DFT results

Compound & Symmetry & System & Method & Remark & Mean atomic volume [Å^3/atom] & expt. \\
\hline
LaOs2B2 & Fddd & - & r2SCAN & - & 15 & - \\
MnNi12Cu3 & P4/mmm & - & r2SCAN & - & 11 & - \\
δ-NTa & - & - & optB86b-vdW & - & 11 & NTa (P6/mmm): volume = 11.31 Å³/atom (diffraction) \\
L21 Ru$_2$SiV & - & at 5 GPa & r²SCAN-L & not the ground state & 13 & - \\
ordered MnCoPdGa$_{0.5}$Al$_{0.5}$ & P-4m2 & - & r2SCAN & - & 13 & - \\
ClEuF & P4/nmm & -1% uniaxial strain along [001] & PBEsol & - & 18 & - \\
Mo$_4$NiPt$_2$Ru & Amm2 & - & PBEsol & - & 14 & - \\
C$_{22}$F$_{14}$ & C2/m & at 2 GPa & r²SCAN+rVV10 & - & 11 & C22F14 (C2/m) at ambient pressure: volume = 12.50 Å³/atom (diffraction) \\